Calculated properties

2H-WS2, N substituting for S, at the allowed chemical potentials that minimize its formation energy / r²SCAN+rVV10 with HSE06 band edges / formation energy with Fermi level at valence band top (charge 0) 1.44 eV / formation energy with Fermi level at valence band top (charge -1) 1.73 eV
MnFe8 (R-3), (22-43) surface / DFT (r2SCAN) / surface energy 2.13 J/m2
NbPt2 (No. 139) / DFT (r2SCAN) / volume 16.2 Å³/atom [experiment: NbPt2 (Immm): volume 15.60 Å³/atom (diffraction)]
Ti13Ga3B20 (Pmmm) / DFT (r2SCAN) / shear modulus 196.9 GPa / Young's modulus 455 GPa
SrNiHgGa2 (No. 123) / DFT (PBEsol) / calculated band gap 0.00 eV
cryolite-type Na3CuF6 / DFT (r2SCAN) / density 3.43 g/cm³ / energy above competing phases -60 meV/atom / cohesive energy 3.77 eV/atom
Mg16RhAl12 (No. 160) / DFT (r2SCAN) / resistivity times mean free path along worst axis 22.6 ×10⁻¹⁶ Ω m²
Er3GaTe2 (No. 71) / r²SCAN+rVV10 (remark: 4f moments left out) / magnetic moment 0.00 μB/atom